* Mn2Zr5N8 in I4/mmm: DFT (r2SCAN) maximum on-site magnetic moment 3.74 μB, J_s 0.52 T, magnitude of the spin polarization at the Fermi level 21 %, energy by which FM order is favored over the best competing order 103.9 meV per magnetic atom
* In2GaP3 in I-4m2: DFT (PBEsol) atomic volume 23.5 Å3/atom
* LaIrSi3 in I4mm, #107: DFT (r2SCAN) total magnetic moment per atom 0.00 μ_B/atom
* Li2NiTiO4 in Imma, #74: r²SCAN+U calculated E_gap 2.42 eV
* Te2SO7 in Pmn21, #31: r²SCAN+rVV10 mass per unit volume 4.65 g/cm³, energy relative to the most stable decomposition products -45 meV per atom, cohesive energy (E_coh) 4.07 eV atom⁻¹; vs experiment: density 4.61 g/cm³ (calculated from X-ray cell)
* wurtzite InN in P63mc, -2.4% biaxial strain in the (0001) plane, other dimensions held: DFT (PBE) E_strained − E_unstrained 17.77 meV per atom, mean in-plane stress σ_∥ (positive = tensile) -7.670 GPa
* KSi2BO6 in P1, #1: DFT (r2SCAN) mass per unit volume 2.64 g/cm³, energy relative to the most stable decomposition products 58 meV per atom, cohesive energy (E_coh) 6.14 eV atom⁻¹
* ordered InSe0.5S0.5 in P-3m1, #164: r²SCAN+rVV10 calculated E_gap 1.03 eV
* SrB2O4 in Aea2, #41: hybrid DFT (HSE06) calculated E_g (direct) 7.03 eV
* Hf2CSn MAX phase in P63/mmc: DFT-LDA mean density of states in a window of roughly ±0.4 eV centred on E_F 0.358 states/eV per atom
* HfFe2Si2 in I4/mmm, #139: DFT (r2SCAN) mass per unit volume 8.21 g/cm³, energy relative to the most stable decomposition products 40 meV per atom, cohesive energy (E_coh) 5.50 eV atom⁻¹, N(E_F) 0.26 per eV per atom
* CoFe in Imma, #74, (001) slab, 11.9 Å film: DFT (PBEsol) total magnetic moment per atom 2.20 μ_B/atom
* RuOsSi2 in P4/mmm: DFT (PBEsol) K_0 297 GPa
* GdCu3 in Cmcm, #63: DFT (PBE) modulus of elasticity in shear 30.5 GPa, E 82 GPa
* LaNi3Rh2 in P6/mmm, #191: DFT (r2SCAN) atomic volume 15.4 Å3/atom
* AlSb: r²SCAN+rVV10 ΔE_f -0.23 eV atom⁻¹; vs experiment: formation enthalpy -50.4 kJ/mol
* L11 PtCu in R-3m, +3% biaxial strain in the (0001) plane: DFT (r2SCAN) lowest optical phonon frequency at Γ (imaginary shown as negative) 119.9 cm^-1
* CsBrClF in Cm: hybrid DFT (HSE06) calculated E_g (direct) 4.35 eV
* MgRhB4 in Cmmm, #65: PBEsol, Reuss's bound at 300 K Reuss lower bound on the bulk modulus at room temperature from GGA-PBEsol 201.4 GPa
* DyRu3B2 in P6/mmm: DFT (PBE) mass per unit volume 10.21 g/cm³, energy relative to the most stable decomposition products -6 meV per atom, N(E_F) 0.61 per eV per atom
* NaYZnSe3 in Cmcm, #63: hybrid DFT (HSE06) calculated E_gap 2.97 eV
* MnTcO3 in Pnma: hybrid DFT (HSE06) calculated E_gap 2.08 eV
* GdFe2Ge2 in I4/mmm, #139, double counting: fixed, kelvin: 600: PBEsol+DMFT at 600 K with a fixed double counting, paramagnetic charge gap of the paramagnetic DMFT solution 0.0 eV, m*/m_band (DMFT) 3.4, DMFT-calculated electronic heat capacity coefficient per f.u. 54.2 mJ/(mol K²), maximum persistent local magnetic moment along one axis in the paramagnetic state (DMFT) 1.6 μB, largest equal-time local moment along one axis in DMFT 2.25 μB
* Li2BAsO4 in Cc, gap: HSE06, wavelength: 589, thickness: 500: an independent-particle absorption spectrum (r²SCAN, shifted to HSE06's gap) calculated offset of the absorption edge above E_g 0.13 eV, polarization-dependent absorption edge shift 0.06 eV, linear absorption coefficient at a wavelength of 589 nm 0.00 per μm, maximum theoretical power conversion efficiency (PCE) of a solar absorber layer 500 nm thick 0.0 %, n(589 nm) 1.63, refractive-index anisotropy at 589 nm 0.109
* CuFeSe2 in Pna21, #33: r²SCAN+rVV10 total magnetic moment per atom 0.00 μ_B/atom
* rock-salt SrS in Fm-3m, #225, at 8 GPa: DFT (PBEsol) calculated direct gap E_g,dir 2.443 eV; vs experiment: SrS (NaCl structure, Fm-3m) at ambient pressure: smallest direct gap 4.83 eV (2 K, at X)
* Li3ReO5 in P-1, #2: DFT (r2SCAN) effective hole mass m_h* along the direction of largest mass 40.7 m₀, VB1–VB2 splitting at the VBM 0.35 eV, minimum energy separation to the next conduction band for states near the CBM 0.13 eV, minimum VB1–VB2 splitting over states near the VBM 0.14 eV, absolute CBM offset between spin channels 0.00 eV, magnitude of the exchange splitting of the valence band edge 0.00 eV
* ZnTe, at 4 GPa: PBEsol on HSE06 bands+SOC electron mobility averaged over all directions at room temperature 1575 cm² V⁻¹ s⁻¹, hole mobility μ_h at room temperature (averaged over directions) 230.5 cm² V⁻¹ s⁻¹; vs experiment: ZnTe (zinc blende, F-43m) at ambient pressure: hole mobility 100 cm²/(V s) (approximate); ZnTe (zincblende, F-43m) at ambient pressure: electron mobility 340 cm²/(V s) (300 K, intrinsic)
* YCuTe2 in P21/m, #11: r²SCAN+D4 ΔE_f -1.04 eV atom⁻¹
* AlB2N2P in P3m1, #156, -1.5% biaxial strain in the (0001) plane: DFT-LDA atomic volume 9.1 Å3/atom
* InSeBr in C2/m, #12: hybrid DFT (HSE06) calculated E_gap 2.25 eV
* thorite (ThSiO4): PET-MAD isochoric thermal pressure coefficient γ_V (ML potential, 300 K) 1.05 MPa/K